{"formula": "Mg3NAs", "sg": "Pm-3m", "case": "on the lattice of Mg3NSb", "xc": "rSCAN", "calculated E_gap [eV]": 1.4}
{"formula": "C23H16", "sg": "P-1, triclinic", "xc": "r2SCAN+rVV10", "calculated E_gap [eV]": 2.8}
{"formula": "Ga5AlN2P4", "sg": "P3m1, trigonal", "xc": "AM05", "calculated E_gap [eV]": 0.0}
{"formula": "AcZrO2N", "sg": "Pnma, orthorhombic", "xc": "an optimally tuned hybrid with spin-orbit coupling", "calculated E_gap [eV]": 2.5}
{"formula": "Ba3ScTe5", "sg": "P63/mcm, hexagonal", "xc": "HSE06 hybrid DFT", "calculated E_gap [eV]": 0.0}
{"formula": "Ag2O(SO4)", "sg": "C2/m, monoclinic", "xc": "r2SCAN meta-GGA", "calculated E_gap [eV]": 0.1}
{"formula": "KBa4B3N6", "sg": "Im-3m, cubic", "xc": "HSE06 hybrid DFT", "calculated E_gap [eV]": 3.1}
{"formula": "Ti3C", "sg": "Cmcm, orthorhombic", "xc": "HSE12s", "calculated E_gap [eV]": 0.0}
{"formula": "AgZnSbO4", "sg": "I-4", "xc": "HSE06 hybrid DFT", "calculated E_gap [eV]": 2.1}
{"formula": "La3Au9Sn2", "sg": "Immm, orthorhombic", "xc": "r2SCAN meta-GGA", "calculated E_gap [eV]": 0.0}
{"formula": "chalcopyrite AgGaSe2", "sg": "I-42d", "xc": "r2SCANh", "calculated E_gap [eV]": 1.4, "expt.": "band gap 1.8 eV (powder, optical band gap)"}
{"formula": "AgRh(PO4)2", "sg": "P-1, triclinic", "xc": "HSE06 hybrid DFT", "calculated E_gap [eV]": 1.0}
{"formula": "LaCN2Cl", "sg": "P21/m, monoclinic", "xc": "DFT (PBEsol)", "calculated E_gap [eV]": 3.3}
{"formula": "CsTlIn2I4", "sg": "P2/m, monoclinic", "case": "under uniaxial strain of +0.5% in the [010] direction", "xc": "HSE06 hybrid DFT", "calculated E_gap [eV]": 2.7}
{"formula": "InGa2N3", "sg": "Cc, monoclinic", "xc": "HSE06 hybrid DFT", "calculated E_gap [eV]": 2.2}
{"formula": "ZnSe", "sg": "P3m1, trigonal", "case": "(0001) in-plane biaxial strain of +1%", "xc": "MS2", "calculated E_gap [eV]": 1.6, "expt.": "unstrained ZnSe (phase not stated): band gap 2.7 eV (300 K, direct; zincblende and wurtzite not distinguished)"}
{"formula": "MgZrTeO6", "sg": "P312, trigonal", "case": "(11-20) in-plane biaxial strain of +1%", "xc": "DFT (PBEsol)", "calculated E_gap [eV]": 2.3}
{"formula": "Ti2WIn", "sg": "P4/mmm, tetragonal", "xc": "HSE03+SOC", "calculated E_gap [eV]": 0.0}
{"formula": "TlPr(SeO4)2", "sg": "R-3, rhombohedral", "xc": "r2SCAN meta-GGA", "remark": "4f levels left out", "calculated E_gap [eV]": 4.8}
{"formula": "(SF6)(F2)", "sg": "C2/c, monoclinic", "xc": "HSE06 hybrid DFT", "calculated E_gap [eV]": 6.2}
{"formula": "Fr2RbZnF6", "sg": "Fm-3m", "xc": "r2SCAN meta-GGA", "calculated E_gap [eV]": 0.0}
{"formula": "Pt4Cu", "sg": "I4/m, tetragonal", "case": "(110) surface plane, 8.6 Å thick", "xc": "HSE06 hybrid DFT", "calculated E_gap [eV]": 0.0}
{"formula": "BaFe2Si2", "sg": "I4/mmm, tetragonal", "case": "(101) surface plane, 11.4 Å thick", "xc": "HSE06 hybrid DFT", "calculated E_gap [eV]": 0.0}
{"formula": "Hf3Zr3PtPd", "sg": "R-3, rhombohedral", "case": "SL with (m, n) = (2, 2)", "xc": "r2SCAN meta-GGA", "calculated E_gap [eV]": 0.0}
{"formula": "Au2NiGa", "sg": "P4/mmm", "case": "on the lattice of Ir2NiGa", "xc": "HSE06 hybrid DFT", "calculated E_gap [eV]": 0.0}
{"formula": "NaInSe2", "sg": "R-3m, rhombohedral", "xc": "HSE06 hybrid DFT", "calculated E_gap [eV]": 1.8}
{"formula": "Cu8TeS4", "sg": "Cm, monoclinic", "xc": "HSE06 hybrid DFT", "calculated E_gap [eV]": 0.0}
{"formula": "ordered Sc0.25Al0.75N", "sg": "Amm2, orthorhombic", "case": "Amm2 ordering", "xc": "M06-HF", "calculated E_gap [eV]": 9.6}
{"formula": "NaAlS2", "sg": "R-3m, rhombohedral", "xc": "evGW0@r2SCAN", "calculated E_gap [eV]": 4.4}
{"formula": "Pb4H6Cl10Si4", "sg": "P-1, triclinic", "case": "external pressure of 4.5 GPa", "xc": "HSEsol", "calculated E_gap [eV]": 2.6}
{"formula": "FeOTe", "sg": "Pmma, orthorhombic", "xc": "HSE06 hybrid DFT", "calculated E_gap [eV]": 0.0}
{"formula": "RbAgTe", "sg": "P-6m2, hexagonal", "xc": "vdW-DF3-opt2", "calculated E_gap [eV]": 0.3}